Computed values

Compound & Space group & Case & Method & Result & measured \\
\hline
Ga$_{2}$PbO$_{4}$ & Ama2 & temperature: 300 & Boltzmann equation in r²SCAN & direction-averaged lattice contribution to the thermal conductivity at 300 K from Boltzmann transport theory at the r2SCAN level 1.24 W/m·K & - \\
CrY$_{2}$O$_{6}$ & C2/c & temperature: 300 & Boltzmann equation in r²SCAN & direction-averaged lattice contribution to the thermal conductivity at 300 K from Boltzmann transport theory at the r2SCAN level 1.75 W/m·K & - \\
NaReN2 & P63/mmc & temperature: 300 & Boltzmann equation in r²SCAN & direction-averaged lattice contribution to the thermal conductivity at 300 K from Boltzmann transport theory at the r2SCAN level 71.16 W/m·K & - \\
BiK & P2$_{1}$2$_{1}$2$_{1}$ & temperature: 300 & Boltzmann equation in r²SCAN+rVV10 & direction-averaged lattice contribution to the thermal conductivity at 300 K from Boltzmann transport theory at the r2SCAN level 0.34 W/m·K; lowest directional κ$_{L}$ at 300 K (r2SCAN, phonon BTE) 0.20 W/m·K; ratio of maximum to minimum directional lattice thermal conductivity at 300 K from the Boltzmann transport equation with the r2SCAN functional 2.61 & - \\
CuLuS$_{2}$ & Pnma & - & Boltzmann equation in r²SCAN & direction-averaged lattice contribution to the thermal conductivity at 300 K from Boltzmann transport theory at the r2SCAN level 2.03 W/m·K & - \\
AlTaO4 & P2/c & temperature: 300, grain: 20 & Boltzmann equation in r²SCAN & direction-averaged lattice contribution to the thermal conductivity at 300 K from Boltzmann transport theory at the r2SCAN level 11.47 W/m·K; r2SCAN lattice thermal conductivity at 300 K for a grain size of 20 nm 4.6 W/m·K & AlTaO4 (C2/m): thermal conductivity = 3.9 W/(m K) (polycrystal, 94.5% dense, 298 K, laser flash with DSC heat capacity) \\
lambda-praseodymium orthoborate & - & temperature: 300 & Boltzmann equation in r²SCAN & direction-averaged lattice contribution to the thermal conductivity at 300 K from Boltzmann transport theory at the r2SCAN level 4.32 W/m·K; r2SCAN phonon thermal conductivity κ$_{ph}$ in the direction of poorest heat conduction at 300 K 4.20 W/m·K; lattice thermal conductivity anisotropy κ$_{max}$/κ$_{min}$ at 300 K (r2SCAN) 1.1; r2SCAN average phonon linewidth-to-frequency ratio at 300 K 2.5 %; off-diagonal fraction κ$_{OD}$/κ$_{L}$ at 300 K (BTE, r2SCAN) 8 % & - \\
CaMgPt2O6 & C2/m & temperature: 300 & Boltzmann equation in r²SCAN & direction-averaged lattice contribution to the thermal conductivity at 300 K from Boltzmann transport theory at the r2SCAN level 17.21 W/m·K; off-diagonal fraction κ$_{OD}$/κ$_{L}$ at 300 K (BTE, r2SCAN) 1 % & - \\